{"formula": "RaPt", "sg": "P6_3/mmc, #194", "xc": "r²SCAN", "mass density [g/cm3]": 10.76, "E_compound − E_competing phases [meV atom⁻¹]": -39, "cohesive energy E_c [eV per atom]": 4.33, "density of states at the Fermi energy [per eV per atom]": 0.22}
{"formula": "TiCu2P2", "sg": "P-3m1, #164", "xc": "r²SCAN", "mass density [g/cm3]": 5.52, "E_compound − E_competing phases [meV atom⁻¹]": -5, "cohesive energy E_c [eV per atom]": 4.45, "density of states at the Fermi energy [per eV per atom]": 0.18}
{"formula": "La2PdSi3", "sg": "Fmmm", "xc": "r²SCAN", "mass density [g/cm3]": 5.88, "cohesive energy E_c [eV per atom]": 5.31, "density of states at the Fermi energy [per eV per atom]": 0.635}
{"formula": "BaCa3Pt", "sg": "Pm-3m, #221", "xc": "r²SCAN", "mass density [g/cm3]": 3.95, "cohesive energy E_c [eV per atom]": 3.27}
{"formula": "Mn2AsF", "sg": "P-6m2", "xc": "r²SCAN", "mass density [g/cm3]": 5.06, "cohesive energy E_c [eV per atom]": 3.48, "density of states at the Fermi energy [per eV per atom]": 0.09}
{"formula": "BaCu4Se3", "sg": "Cmcm, #63", "xc": "r²SCAN", "mass density [g/cm3]": 6.46, "E_compound − E_competing phases [meV atom⁻¹]": 21, "cohesive energy E_c [eV per atom]": 3.85}
{"formula": "Cu2Mn3Te4", "sg": "I-42m, #121", "xc": "r2SCAN+rVV10", "mass density [g/cm3]": 5.77, "E_compound − E_competing phases [meV atom⁻¹]": 142, "cohesive energy E_c [eV per atom]": 3.44}
{"formula": "V4WRu3", "sg": "Im-3m, #229", "xc": "r2SCAN+rVV10", "mass density [g/cm3]": 10.61, "cohesive energy E_c [eV per atom]": 6.31, "density of states at the Fermi energy [per eV per atom]": 0.93}
{"formula": "KNb2(CN)6", "sg": "Amm2, #38", "xc": "r²SCAN", "mass density [g/cm3]": 1.71, "cohesive energy E_c [eV per atom]": 5.74}
{"formula": "La2Cu2I", "sg": "P63/mmc", "xc": "GGA-PBE", "mass density [g/cm3]": 6.30, "cohesive energy E_c [eV per atom]": 3.96, "density of states at the Fermi energy [per eV per atom]": 0.73}
{"formula": "Li13(PNO3)(PO4)3", "sg": "Pm", "xc": "r2SCAN+rVV10", "mass density [g/cm3]": 2.48, "E_compound − E_competing phases [meV atom⁻¹]": 30, "cohesive energy E_c [eV per atom]": 4.95}
{"formula": "MnRhTe", "sg": "F-43m, #216", "xc": "r²SCAN", "mass density [g/cm3]": 8.20, "E_compound − E_competing phases [meV atom⁻¹]": 23, "cohesive energy E_c [eV per atom]": 4.10, "density of states at the Fermi energy [per eV per atom]": 0.43}
{"formula": "Ag2GeS3", "sg": "Cmc2_1, #36", "xc": "r²SCAN", "mass density [g/cm3]": 4.76, "E_compound − E_competing phases [meV atom⁻¹]": 0, "cohesive energy E_c [eV per atom]": 3.38, "experimental value": "density 4.82 g/cm³ (orthorhombic, experimental)"}
{"formula": "manganese(IV) oxyhydroxide (MnO(OH)2)", "sg": "P-1, #2", "xc": "r2SCAN+U", "mass density [g/cm3]": 3.50, "experimental value": "MnO(OH)2 (amorphous): density 2.58 g/cm³"}
{"formula": "Rb4BaS3", "sg": "Cmcm, #63", "xc": "r2SCAN+rVV10", "mass density [g/cm3]": 2.50, "E_compound − E_competing phases [meV atom⁻¹]": 161, "cohesive energy E_c [eV per atom]": 3.22}
{"formula": "LiAuF4", "sg": "P42/m", "xc": "r²SCAN", "mass density [g/cm3]": 5.34, "cohesive energy E_c [eV per atom]": 3.29}
{"formula": "ordered Sr0.5Ca0.5Tl7", "sg": "P4mm, #99", "xc": "r²SCAN", "mass density [g/cm3]": 10.50, "E_compound − E_competing phases [meV atom⁻¹]": 18, "cohesive energy E_c [eV per atom]": 2.20, "density of states at the Fermi energy [per eV per atom]": 0.47}
{"formula": "Rh9Sb10", "sg": "C2/m, #12", "xc": "GGA-PBE", "mass density [g/cm3]": 9.22, "E_compound − E_competing phases [meV atom⁻¹]": 34, "cohesive energy E_c [eV per atom]": 4.56, "density of states at the Fermi energy [per eV per atom]": 0.50}
{"formula": "RbIF8", "sg": "Amm2, #38", "xc": "LDA", "mass density [g/cm3]": 4.34}
{"formula": "PdPt3S4", "sg": "Cmmm, #65", "xc": "r²SCAN", "mass density [g/cm3]": 9.09, "E_compound − E_competing phases [meV atom⁻¹]": 0, "cohesive energy E_c [eV per atom]": 4.65}
{"formula": "ThCr2Si2-type PrCo2Si2", "xc": "GGA-PBE", "mass density [g/cm3]": 6.64, "E_compound − E_competing phases [meV atom⁻¹]": -70, "density of states at the Fermi energy [per eV per atom]": 0.61}
{"formula": "NbCoB2", "sg": "Pnma", "xc": "GGA-PBE", "mass density [g/cm3]": 7.50, "cohesive energy E_c [eV per atom]": 6.76, "density of states at the Fermi energy [per eV per atom]": 0.47}
{"formula": "Rh2VGe", "sg": "I4/mmm, #139", "xc": "GGA-PBE", "mass density [g/cm3]": 9.83, "E_compound − E_competing phases [meV atom⁻¹]": -10, "cohesive energy E_c [eV per atom]": 5.62, "density of states at the Fermi energy [per eV per atom]": 0.85}
{"formula": "ScSiB", "sg": "I4_1md, #109", "xc": "GGA-PBEsol", "mass density [g/cm3]": 3.69, "density of states at the Fermi energy [per eV per atom]": 0.05}
{"formula": "KGe3TaO9", "sg": "P-6c2, #188", "xc": "r²SCAN", "mass density [g/cm3]": 4.47, "E_compound − E_competing phases [meV atom⁻¹]": 12, "cohesive energy E_c [eV per atom]": 5.49}
{"formula": "Ni2F5", "sg": "Cmmm, #65", "xc": "r2SCAN+U", "mass density [g/cm3]": 3.94, "E_compound − E_competing phases [meV atom⁻¹]": 70, "density of states at the Fermi energy [per eV per atom]": 0.13}
{"formula": "TaBeB", "sg": "P6_3/mmc, #194", "xc": "r²SCAN", "mass density [g/cm3]": 11.26, "cohesive energy E_c [eV per atom]": 6.69, "density of states at the Fermi energy [per eV per atom]": 0.081}
{"formula": "Sr2Mn2PdSb4", "sg": "P4mm, #99", "xc": "GGA-PBE", "mass density [g/cm3]": 6.27, "E_compound − E_competing phases [meV atom⁻¹]": 31, "cohesive energy E_c [eV per atom]": 3.36, "density of states at the Fermi energy [per eV per atom]": 0.48}
{"formula": "Ta2CoNiH3", "sg": "Cm, #8", "xc": "r²SCAN", "mass density [g/cm3]": 12.29, "cohesive energy E_c [eV per atom]": 4.75, "density of states at the Fermi energy [per eV per atom]": 0.361}
{"formula": "LiIrIn2", "sg": "Fm-3m, #225", "xc": "GGA-PBEsol", "mass density [g/cm3]": 10.63, "mean nearest-neighbor separation [Å]": 2.791, "length of lattice vector a [Å]": 6.447, "average of the 8 shortest interatomic distances from the In site [Å]": 2.791, "experimental value": "a = 6.464 Å (diffraction)"}
{"formula": "LuOCl", "sg": "Pmmn", "xc": "r2SCAN+D4", "mass density [g/cm3]": 6.01, "E_compound − E_competing phases [meV atom⁻¹]": 63}
{"formula": "HgPb3Sn2", "sg": "P-62m, #189", "xc": "r²SCAN", "mass density [g/cm3]": 10.14, "E_compound − E_competing phases [meV atom⁻¹]": 123, "cohesive energy E_c [eV per atom]": 2.45, "density of states at the Fermi energy [per eV per atom]": 0.56}